DFT-HSE06 run on Ta-Sn compound Ta3Sn [Pm-3n], at 4 GPa finished: theoretical VBM–CBM gap = 0.0 eV; vs experiment: Ta3Sn (A15, Pm-3n) at ambient pressure: band gap 0 eV (a metal, no gap)
DFT-HSE06 run on NpSe2Cl2 [C2/m] finished: theoretical VBM–CBM gap = 1.3 eV
MS1 run on Nb-Pt compound Nb2Pt [I4/mcm], (101)-oriented surface, 12.0 Å slab finished: theoretical VBM–CBM gap = 0.0 eV; vs experiment: bulk Nb2Pt (P42/mnm): band gap 0 eV (a metal, no gap)
sX-LDA run on Zn2SiS4 [I-42d] finished: theoretical VBM–CBM gap = 3.0 eV
DFT-HSE06 run on Rb2CdZn2GeTe6 [C2/c] finished: theoretical VBM–CBM gap = 1.2 eV
DD-r²SCANH with spin-orbit coupling run on wurtzite-stannite Cu2ZnGeS4 finished: theoretical VBM–CBM gap = 1.8 eV; vs experiment: band gap 2.1 eV (orthorhombic)
DFT-r2SCAN run on lithium yttrium uranium sulfide (Li3Y2US6) [C2/m] finished: theoretical VBM–CBM gap = 0.2 eV
r²SCAN+SOC run on Ir4Cu3 [R3] finished: theoretical VBM–CBM gap = 0.0 eV
G0W0 with spin-orbit coupling run on ZnTeO4 [P2/c] finished: theoretical VBM–CBM gap = 3.2 eV
PBE0 run on rubidium copper vanadium sulfide (RbCu2VS4) [Ama2], geometry optimized with r2SCAN finished: theoretical VBM–CBM gap = 2.9 eV; vs experiment: band gap 1.45 eV (optical measurement)
DFT-r2SCAN run on LiY6In5 [Cmmm] finished: theoretical VBM–CBM gap = 0.0 eV
DFT-r2SCAN run on lanthanum platinum aluminum silicide (LaPt2AlSi) [P4/nmm] finished: theoretical VBM–CBM gap = 0.0 eV
DFT-r2SCAN run on potassium tantalum niobium oxide (K2TaNbO6) [P4mm] finished: theoretical VBM–CBM gap = 2.3 eV; vs experiment: KTa0.5Nb0.5O3 (alloy): band gap 3.6 eV
HSE06 with spin-orbit coupling run on HgBH3Te [Pnma] finished: theoretical VBM–CBM gap = 3.2 eV
DFT-HSE06 run on thallium magnesium zinc fluoride (Tl3Mg2ZnF9) [P-3m1] finished: theoretical VBM–CBM gap = 5.1 eV
HSE06+D3 run on MgCdGe2O4 [Pmm2] finished: theoretical VBM–CBM gap = 1.1 eV